DFT results

Compound; Space group; Case; Theory; Remark; Result; measured
MnTiGeO₆; P4₂nm; -; r2SCAN+U shifted to the HSE06 gap; -; "computed offset of the absorption onset above the band gap 0.99 eV; direct absorption onset at α = 10 μm⁻¹ 3.54 eV; direct optical absorption coefficient α at λ = 589 nm 0.00 per μm; ideal solar cell efficiency for a 0.5 μm thick absorber with direct absorption only 2.7 %"; -
Sr₂Sc₂O₅; Pmma; -; r²SCAN; -; enthalpy of formation -3.41 eV atom⁻¹; -
Ni₈GeSi₇; P1̄; isolated P solute atom; r²SCAN; "it replaces Ge; with a chemical potential of 0.0 eV for the replaced atom"; solution energy referenced to the solute's elemental chemical potential -0.34 eV; -
Pd3As; I-4; -; r²SCAN; metallic, and in good metals electrons carry most of the heat; "K/G 6.69; longitudinal sound velocity 4.29 km/s; shear-wave speed cs 1.51 km/s; vm 1.72 km/s; Debye temperature TD 206 K; amorphous limit of the lattice thermal conductivity 0.66 W/(m·K)"; -
MnScInS3; Pnma; -; r2SCAN shifted to the HSE06 gap; -; "long-wavelength refractive index 3.02; optical permittivity ε_opt 9.09; refractive index n (λ = 589 nm) 3.61; optical anisotropy Δn in the long-wavelength limit 0.215; birefringence value (Δn) at λ = 589 nm 0.687; direct absorption onset at α = 1 μm⁻¹ 1.71 eV"; -
SbNS; P2₁/c; -; r2SCAN+rVV10; -; "average QTAIM atomic volume of Sb 30.3 Å3; average QTAIM atomic volume of N 18.8 Å3; average QTAIM atomic volume of S 32.4 Å3"; -
YNiO2; C2/m; -; r2SCAN+U; -; net spin moment 0.00 μ_B/atom; -
Sc₂MnSi; Amm2; -; r²SCAN; -; "logarithmic volume derivative of the magnetic moment 0.34; bulk modulus of elasticity 69.2 GPa"; -
Tl₃Mn₂ZrTe₆; C2/m; -; r2SCAN+rVV10; -; enthalpy of formation -0.58 eV atom⁻¹; -
WAl5; P6322; -; PBEsol + SOC; -; "electron–phonon mass-enhancement parameter λ 0.16; Σλ_ν/λ for the three lowest phonon branches (ν = 1–3) 17 %; critical temperature for superconductivity 0.00 K; superconducting Tc from anisotropic theory 0.00 K; renormalized Sommerfeld coefficient γ0(1 + λep) 2.7 mJ/(K² mol of formula units); electronic density of states N(EF) for both spin directions 0.16 per eV per atom"; -
Pt₂In; P6₃/mmc; (0001) biaxial strain, ε = -2%; MS0; -; "DOS within ~0.2 eV of EF 0.286 states/eV per atom; E(ε) − E(0) 20.29 meV per atom; average in-plane stress (tensile positive) -10.21 GPa"; -
SrCaO₂; P4/mmm; 1/1 superlattice; PBEsol+D3(BJ); doubtful: it includes the strain energy of another functional's geometry; enthalpy of formation -2.99 eV atom⁻¹; -
CaH₄O₂Br₂; C2/m; -; HSE06; -; computed energy gap 6.17 eV; -
Au₅Ge; C2; -; r²SCAN; -; "imaginary part of the interband dielectric function at 0.5 eV 84; imaginary part of the interband dielectric function at 0.75 eV 89; imaginary part of the interband dielectric function at 1 eV 54; imaginary part of the interband dielectric function at 1.25 eV 34; imaginary part of the interband dielectric function at 1.5 eV 26; imaginary part of the interband dielectric function at 2 eV 18"; -
GdPt₂Si; Pnma; -; r²SCAN; -; "average net Bader charge per Gd atom 1.69 e; average net Bader charge per Pt atom -1.16 e; average net Bader charge per Si atom 0.63 e"; -
VNiRuGa; F4̄3m; -; r²SCAN; -; "imaginary part of the interband dielectric function at 0.5 eV 37; imaginary part of the interband dielectric function at 0.75 eV 46; imaginary part of the interband dielectric function at 1 eV 36; imaginary part of the interband dielectric function at 1.25 eV 28; imaginary part of the interband dielectric function at 1.5 eV 25; imaginary part of the interband dielectric function at 2 eV 24"; -
Nb₄Rh₄Ga₂BiSb; I4̄; -; HSEsol; -; lowest ω_opt(Γ) (< 0 if imaginary) 100.2 cm-1; -
SiO₂ (silicon(IV) oxide); P6₃22; -; non-SCC DFTB (tight binding); -; V/N 14.7 Å³/atom; SiO2 (P3221): volume 12.56 Å³/atom (diffraction)
argon(100)/sodium fluoride (100) interface; -; -; r2SCAN+rVV10 with HSE06 band edges; -; "valence band discontinuity ΔEv (positive if higher in Ar) -2.66 eV; conduction band discontinuity ΔEc (positive if higher in Ar) -1.08 eV"; -
glassy Fe₆₆Zr₁₇Ga₁₀Mo₇; -; -; r²SCAN; a learned potential made the glass; density 7.68 g/cm^3; -
Mg14VSn; Amm2; -; r²SCAN; -; net spin moment 0.00 μ_B/atom; -
NiAu₄Ag; P4/mmm; applied [100]–[001] shear of +1.5%; MACE-MPA-0 (machine-learned potential); -; "E(ε) − E(0) 0.480 meV per atom; shear stress component 0.609 GPa"; -
Cs₂NaCdBiTe; Pmc2₁; -; HSE06; -; computed energy gap 1.02 eV; -
Pd2Ag2Zn; I4/mmm; -; SCAN; -; DOS within ~0.2 eV of EF 0.235 states/eV per atom; -